compound & symmetry & system & functional & remark & result & experimental value \\
\hline
Tl$_2$BaCeSe$_4$ & #10 & - & r²SCAN+rVV10 & - & calculated E$_g$^dir 0.31 eV; bandgap calculated with spin–orbit coupling (SOC) 0.11 eV & - \\
YMoN3 & Ama2 & - & HSE & - & calculated E$_g$^dir 2.31 eV; bandgap calculated with spin–orbit coupling (SOC) 1.98 eV & - \\
NaCl-type barium oxide & - & - & r²SCAN & - & calculated E$_g$^dir 2.38 eV & smallest direct gap = 3.98 eV (NaCl type, single crystal, 2 K, direct gap at X point) \\
CaBi$_2$Al$_2$O$_7$ & #155 & - & HSE & - & calculated E$_g$^dir 4.64 eV; bandgap calculated with spin–orbit coupling (SOC) 4.46 eV; calculated lowest direct energy gap with spin–orbit effects 4.50 eV & - \\
Fr$_3$Hg$_2$Cl$_2$F$_5$ & #139 & - & HSE & - & calculated E$_g$^dir 3.82 eV; bandgap calculated with spin–orbit coupling (SOC) 2.85 eV; calculated lowest direct energy gap with spin–orbit effects 3.54 eV & - \\
NaFe2Br8 & P-1 & - & HSE & - & calculated E$_g$^dir 1.52 eV & - \\
tetragonal BiOBr & P4/nmm & - & HSE & - & calculated E$_g$^dir 3.30 eV; bandgap calculated with spin–orbit coupling (SOC) 2.69 eV; calculated lowest direct energy gap with spin–orbit effects 2.88 eV & smallest direct gap = 3.0 eV (293 K, optical absorption), band gap = 2.8 eV \\
Na$_3$UO$_4$ & #139 & - & HSE & - & calculated E$_g$^dir 3.77 eV & - \\
CsTmZnTe$_3$ & #63 & - & HSE & 4f levels left out & calculated E$_g$^dir 2.11 eV; bandgap calculated with spin–orbit coupling (SOC) 1.86 eV; calculated lowest direct energy gap with spin–orbit effects 1.88 eV & - \\
Sr$_2$ZnSn$_2$OS$_6$ & #113 & with r2SCAN cell and atomic positions & G₀W₀@HSE06 & - & calculated E$_g$^dir 4.01 eV & band gap = 3.52 eV \\
Ba9Sc2Si6O24 & R-3 & - & HSE & - & calculated E$_g$^dir 6.42 eV; bandgap calculated with spin–orbit coupling (SOC) 6.20 eV & - \\
Sr2InNbO6 & C2/m & - & HSE & - & calculated E$_g$^dir 5.17 eV; bandgap calculated with spin–orbit coupling (SOC) 5.16 eV & - \\